DFT results

enstatite (MgSiO3)
functional: r2SCAN meta-GGA
high-frequency dielectric constant: 2.73
lowest optical phonon frequency: 84 1/cm
highest phonon frequency at Γ with the non-analytical term correction: 1152 1/cm
dielectric factor 1/ε∞ − 1/ε0 in the Fröhlich coupling: 0.221
expt.: electronic permittivity 2.69 (along b, 60 K, polarised infrared reflectance)

(HClO)2(Cl2) (No. 14)
functional: r2SCAN+D4
V/N: 20.1 Å^3/atom

NbTaN2 (P-3m1)
functional: r2SCAN meta-GGA
room-temperature resistivity: 21.7 uOhm cm

ScAs (No. 225), using the ScS cell parameters
functional: GGA-PBEsol
bulk modulus: 161 GPa

fluorite-type NiSi2, -2.25% [001] uniaxial strain
functional: r2SCAN meta-GGA
product of resistivity and electron mean free path in the ab plane: 13.25 10⁻¹⁶ Ω m²
(ρλ)_c: 15.21 10⁻¹⁶ Ω m²
E_strained − E_unstrained: 2.110 meV per atom
stress along the uniaxial loading direction (positive for tension): -1.940 GPa

ZnSe grown in a hydrogen ambient (10^0 bar, 1000 °C, anion share 0.55) with Li at a doping level of 10^16 cm⁻³ and given a post-growth anneal at 450 °C
functional: our DFT code (r2SCAN)
base-10 logarithm of the hole concentration per cm³: 17.08
log₁₀(compensating charge density/cm⁻³): 12.61
log10 of the solid solubility limit in atoms/cm³: 20.53
dopant supersaturation: -1.42 eV

Pt3B2 (No. 167), without spin polarization
functional: r2SCAN meta-GGA
formation energy: -0.25 eV/atom

Ca2BN2F (No. 62)
functional: r2SCAN meta-GGA
V/N: 13.8 Å^3/atom
expt.: volume 13.91 Å³/atom (diffraction)

SnSe, doped with 10^18.83 cm⁻³ Na, grown at 495 °C with anion share 1
functional: VASP (PBEsol with hybrid band edges)
base-10 logarithm of the hole concentration per cm³: 19.13
log₁₀(compensating charge density/cm⁻³): 14.04
log10 of the solid solubility limit in atoms/cm³: 20.04
dopant supersaturation: -0.346 eV

Cs2HgSnPo4 (No. 121)
functional: a fit to the RPA's screening (on r2SCAN's bands)
screening wavenumber: 1.10 Å⁻¹

LaRu2Si2 (No. 139)
functional: GGA-PBEsol
logarithmic average phonon frequency ω_log: 19.1 meV
λep⟨(ħω)²⟩: 159 meV²

GaAl2N3 (No. 71)
functional: GGA-PBEsol
low-frequency dielectric constant: 25.3

ZnSiO3 (No. 167)
functional: GGA-PBEsol
remark: without LO-TO splitting
highest Γ-point phonon frequency: 1021 1/cm

PbBr2 (No. 64), 2D slab, layer count 3
functional: DFT-LDA
energy of cleavage: 0.15 J/m²

SrAs (No. 187)
functional: r2SCAN+rVV10
net spin moment: 0.00 μB per atom

cubic BP, -1% [110] uniaxial strain
functional: HSE06 hybrid DFT
calculated lowest direct band-gap energy E_dir: 4.208 eV
expt.: BP (F-43m): smallest direct gap 4.25 eV (film, photo- and electroreflectance)

KLuO2 (R-3m)
functional: r2SCAN meta-GGA
formation energy: -3.01 eV/atom

Al4PSb3 (No. 160)
functional: PBE+D3
V/N: 27.4 Å^3/atom

TaNbN (P31m)
functional: PBEsol, from the elastic constants
compressional wave speed in the polycrystal: 6.36 km/s
polycrystalline transverse sound velocity: 3.52 km/s
elastic Debye temperature: 492 K

AlSbTe (No. 146)
functional: r2SCANh
V/N: 36.0 Å^3/atom

LiNi2P2 (No. 139)
functional: r2SCAN meta-GGA
highest zone-centre vibrational wavenumber excluding the longitudinal-optical (LO) shift: 489 1/cm
lowest optical phonon frequency: 167 1/cm
r.m.s. frequency √⟨ω²⟩ of the vibrational modes: 265 1/cm

Mg(BF4)2 (No. 164)
functional: HSE06 hybrid DFT
calculated Eg (direct): 10.32 eV

SmBi3O4Cl4 (Pmm2)
functional: vdW-DF3-opt2
remark: 4f moments left out
net spin moment: 0.00 μB per atom

K2RhInH6 (No. 225), carriers: electrons
functional: HSE06 with spin-orbit coupling where it matters
CBM effective mass: 0.30 m0

ZnAl (No. 166)
functional: r2SCAN meta-GGA
formation energy: 0.02 eV/atom

EuThRh2H6 (No. 225)
functional: r2SCAN meta-GGA
rigidity modulus: 23 GPa
Young modulus: 65 GPa

BeB6 (No. 12)
functional: GGA-PBE
rigidity modulus: 156 GPa
Young modulus: 376 GPa

LiCuAs (No. 216)
functional: isotropic Eliashberg theory in PBEsol
isotropic Migdal–Eliashberg critical temperature: 0.3 K

CrZnAsSe (No. 156)
functional: r2SCAN meta-GGA
largest local moment: 3.05 μB
volume magnetization μ0M: 0.44 T
spin polarization ratio at the Fermi energy (absolute value): 71 %
magnetic energy difference ΔE = E_other − EFM (lowest-energy other order): 5 meV per magnetic atom

La3Ga (Cmcm)
functional: r2SCAN meta-GGA
calculated density: 6.03 g cm⁻³
cohesive energy per atom: 3.99 eV/atom
electronic DOS g(EF): 1.15 per eV per atom

HfV2 (No. 191)
functional: GGA-PBE
net spin moment: 0.00 μB per atom

CdNiO2 (No. 227)
functional: r2SCAN+U
formation energy: -1.21 eV/atom